SrAg2GeS4 (I-42m); DD-RSH-CAM with spin-orbit coupling; computed electronic band gap 1.9 eV [lab value: band gap = 1.73 eV (tetragonal Ag2BaGeS4 type, powder, diffuse reflectance)]
HfZrO$_{4}$ (HZO) (I4$_{1}$/a); r2SCAN shifted to the HSE06 gap; direct absorption onset at α = 1 μm⁻¹ 6.06 eV; computed offset of the absorption onset above the band gap 0.08 eV; direct absorption onset at α = 10 μm⁻¹ 6.27 eV; coefficient of direct absorption for 589 nm light 0.00 per μm; η$_{max}$ of an ideal 0.5 μm thick solar cell (direct transitions only) 0.0 %
Zr$_{2}$Si (dizirconium silicide) (I4/mcm), Zr 3d5/2 core level; DFT-HSE06; core-level binding energy referenced to the Fermi level 177.57 eV
Al(TeO$_{3}$)F (P2$_{1}$/c), electrons; r2SCAN with spin–orbit coupling; 600 K Seebeck coefficient when doped to 1e+18 carriers per cubic centimeter -745 μV K⁻¹; 600 K Seebeck coefficient when doped to 1e+19 carriers per cubic centimeter -547 μV K⁻¹; 600 K Seebeck coefficient when doped to 1e+20 carriers per cubic centimeter -350 μV K⁻¹; 600 K Seebeck coefficient when doped to 1e+21 carriers per cubic centimeter -159 μV K⁻¹
Li5NCl2 (R-3m); DFT-r2SCAN; Pugh's ratio B/G 1.35; longitudinal sound velocity 6.60 km s⁻¹; shear sound velocity 4.03 km s⁻¹; average speed of sound 4.45 km s⁻¹; θ$_{D}$ 556 K; minimum lattice thermal conductivity 1.4 W/(m·K)
C$_{2}$H$_{7}$N$_{3}$S$_{2}$ (P$\bar{1}$), pressure: 1 GPa; r2SCAN+rVV10 (remark: doubtful); m$_{h}$* (harmonic average over directions) 3.990 m0
FeGa2S4 (I-42m); DFT-r2SCAN; phonon free energy at 50 K 42 meV/atom; phonon free energy at 100 K 39 meV/atom; phonon free energy at 200 K 25 meV/atom; phonon free energy at 298 K 1 meV/atom; phonon free energy at 600 K -114 meV/atom; phonon free energy at 1000 K -325 meV/atom
α-quartz SiO2 (P3221), As on Si's site next to P on Si's site; DFT-HSE06 (remark: the host may rearrange around As_Si–P_Si(0); the host may rearrange around As_Si–P_Si(-2)); (0/2−) level relative to the valence band maximum 6.83 eV
La$_{3}$AuS$_{6}$ (P$\bar{1}$), -3.6% (001) biaxial strain; DFT-PBEsol; lowest q = 0 optical phonon frequency ν$_{opt}$ (minus sign if imaginary) 31.74 1/cm
BaNiZnGa$_{2}$ (P4/mmm); DFT-r2SCAN; magnitude of C$_{Q}$(Ni) 3.23 MHz; highest ν$_{NQR}$(Ni) 1.62 MHz; V$_{zz}$(Zn) -10.4 ×10²¹ V/m²; EFG asymmetry (Zn) 0.00; magnitude of C$_{Q}$(Zn) 30.7 MHz; highest ν$_{NQR}$(Zn) 9.21 MHz
Sb$_{2}$S$_{3}$ (antimony trisulfide) (P$\bar{1}$), (001) slab, terminated by S over S and Sb, from the bulk band edges; DFT-HSE06; surface electron affinity (EA) 3.5 eV
Nb$_{2}$MoS$_{6}$ (C2/m); DFT-HSE06; computed electronic band gap 0.0 eV
Th$_{7}$Ir$_{3}$ (P6$_{3}$mc); DFT-r2SCAN; crystallographic density D$_{x}$ 13.18 g/cm^3; decomposition energy (negative if stable) -50 meV/atom; crystal binding energy relative to isolated atoms 7.00 eV atom⁻¹; density of states at the Fermi energy 1.06 per eV per atom
ZnMg$_{3}$ (P$\bar{6}$m2); SCAN; mean density of states in a window of roughly ±0.2 eV centred on E$_{F}$ 0.348 states/eV per atom; mean Fermi velocity ⟨v$_{F}$⟩ 9.146 10⁵ m/s
Cu$_{2}$GaAlSe$_{2}$S$_{2}$ (C2), $\mathrm{Mg_{Al}}$; DFT-HSE06; (0/−) level relative to the valence band maximum 0.10 eV; (0/−) level's depth below the conduction band minimum 2.07 eV
InSiTe$_{3}$ (C2/m), $\mathrm{As_{Te}}$, 8j site at (0.24, 0.17, 0.74), most favorable growth conditions for the defect; r2SCAN+rVV10 with HSE06 band edges; formation energy E$_{f}$ of the defect with charge +1 for a Fermi level at the top of the valence band 1.01 eV; formation energy E$_{f}$ of the defect with charge 0 for a Fermi level at the top of the valence band 1.35 eV; formation energy E$_{f}$ of the defect with charge -1 for a Fermi level at the top of the valence band 1.40 eV
LiWF$_{6}$ (P$\bar{1}$); r2SCAN+U; elastic stiffness C45 0.6 GPa; elastic stiffness C46 -2.2 GPa; elastic stiffness C56 -5.1 GPa
PtSe2 (R-3m); r2SCAN+rVV10; V$_{zz}$(Se) -8.51 ×10²¹ V/m²; EFG asymmetry (Se) 0.00
Ca$_{2}$Rh$_{5}$Sn$_{4}$ (Fmmm); DFT-r2SCAN; absorption cross section per particle volume (C$_{abs}$/V) for a small sphere immersed in water, 400 to 700 nm 22 μm²/μm³; absorption cross section per particle volume (C$_{abs}$/V) for a small sphere immersed in water, 700 to 1350 nm 4.7 μm²/μm³
YPdPtAl (P6$_{3}$mc); DFT-r2SCAN; reflectivity (450 nm) 39 %; reflectivity (550 nm) 47 %; reflectivity (633 nm) 64 %; reflectivity (650 nm) 65 %
Hf$_{2}$GeSb (R3m); DFT-r2SCAN; V$_{zz}$(Ge) 4.00 ×10²¹ V/m²; EFG asymmetry (Ge) 0.00; magnitude of C$_{Q}$(Ge) 18.9 MHz; highest ν$_{NQR}$(Ge) 3.16 MHz; V$_{zz}$(Sb) 2.10 ×10²¹ V/m²; EFG asymmetry (Sb) 0.00
Ra$_{2}$CaOsO$_{6}$ (Fm$\bar{3}$m); DFT-r2SCAN; ε$_{2}$^inter(3 eV) 3.7; ε$_{2}$^inter(5 eV) 0.69
Co$_{3}$MnSe$_{4}$ (P$\bar{4}$3m); r2SCAN shifted to the HSE06 gap; coefficient of direct absorption for 589 nm light 26 per μm; η$_{max}$ of an ideal 0.5 μm thick solar cell (direct transitions only) 20.5 %
MnPd$_{15}$AsS$_{15}$ (P1); DFT-r2SCAN (remark: the magnetic order is undecided); site magnetic moment (max.) 3.78 μ_B; spontaneous magnetization 0.08 T; lowest energy among non-FM spin configurations, referenced to FM -1 meV per magnetic atom